Calculated properties

Q: What does r²SCAN with spin–orbit coupling give for PdCa$_{2}$F$_{6}$ (Cmce) (remark: The undoped crystal's own electrons and holes change the coefficient by 10 μV/K or more up to 10¹⁸ per cm³ at 900 K, and the second set's often at heavier doping and lower temperature too. Those values hang on the gap, and on giving electrons and holes the same relaxation time. r2SCAN usually makes a gap too narrow. HSE06 gives these bands a gap of 3.76 eV; The holes are so heavy that they may hop rather than move in bands, which the calculation assumes)?
A: The undoped b-axis Seebeck coefficient at 900 K is -603 uV/K and the S$_{c}$ (undoped, 900 K) is -738 uV/K.

Task: estimate the r²SCAN+rVV10 result for NpCaK$_{2}$Te$_{4}$ (P2/m).
Answer: energy of cohesion 3.81 eV atom⁻¹, mass density 5.00 g/cm3 and formation energy per atom including spin-orbit coupling -1.429 eV atom⁻¹

Task: estimate the r²SCAN+rVV10 result for Cu$_{2}$Bi$_{2}$LaO$_{4}$S$_{2}$ (I4/mmm).
Answer: wavelength at the reflectance minimum 510 nm and reflectivity at the dip wavelength 18 %

Task: estimate the r²SCAN and HSE06 result for Rh$_{2}$MnSe$_{4}$ (Fd$\bar{3}$m).
Answer: high-frequency dielectric constant 11.7, phonon contribution to the static permittivity 0.83, refractive index 3.42, n$_{max}$ − n$_{min}$ 0.000, electronic zero-frequency reflectivity R(0) 0.299 and α$_{el}$ 27.1 Å³ per formula unit

Task: estimate the r²SCAN result for LaNiP (P63/mmc).
Answer: bulk resistivity at room temperature 68.0 μΩ cm

Q: What does r²SCAN+U give for CaLa2CrO6 (P-1)?
A: The volume is 13.2 Å³ per atom.

Task: estimate the HSE06 with spin–orbit coupling result for the Al$_{0.75}$Ga$_{0.25}$As/GaP$_{0.6875}$Sb$_{0.3125}$ heterojunction, coherently strained to (001)-oriented GaAs.
Answer: E$_{v}$(Al$_{0.75}$Ga$_{0.25}$As) - E$_{v}$(GaP$_{0.6875}$Sb$_{0.3125}$) -0.594 eV, calculated energy gap of Al$_{0.75}$Ga$_{0.25}$As 1.961 eV and calculated energy gap of GaP$_{0.6875}$Sb$_{0.3125}$ 1.456 eV

Task: estimate the r²SCAN shifted to the HSE06 gap result for La2TaO4Cl3 (Pmmn).
Answer: threshold energy for direct absorption of 1 per micrometer 5.63 eV, calculated absorption onset relative to the band gap 0.32 eV, threshold energy for direct absorption of 10 per micrometer 6.04 eV, direct absorption coefficient at 589 nm 0.00 per μm and η$_{max}$ of an ideal 0.5 μm thick solar cell (direct transitions only) 0.0 %

Task: estimate the r²SCAN+rVV10 result for C$_{18}$H$_{12}$F$_{3}$NO$_{3}$ (P$\bar{1}$).
Answer: volume 9.8 Å³ per atom

Task: estimate the r²SCAN result for GaYSc$_{3}$N$_{5}$ (Imm2).
Answer: hole conductivity effective mass (directional harmonic mean) 0.443 m0

Q: What does G0W0@r²SCAN give for SnGa$_{4}$Se$_{7}$ (Pc) (after r2SCAN+rVV10 structural relaxation)?
A: The calculated min. direct gap is 3.07 eV.
When it is measured, the band gap is 2.55 eV.

Q: What does r²SCAN give for Nb$_{5}$B$_{6}$ (Cmmm)?
A: The pressure derivative of the highest mode frequency is 4.3 cm-1/GPa, the Grüneisen parameter of the highest-frequency mode is 1.60, the minimum mode Grüneisen parameter γ$_{min}$ (ω ≥ 50 cm-1) is 1.24 and the K$_{0}$ is 279 GPa.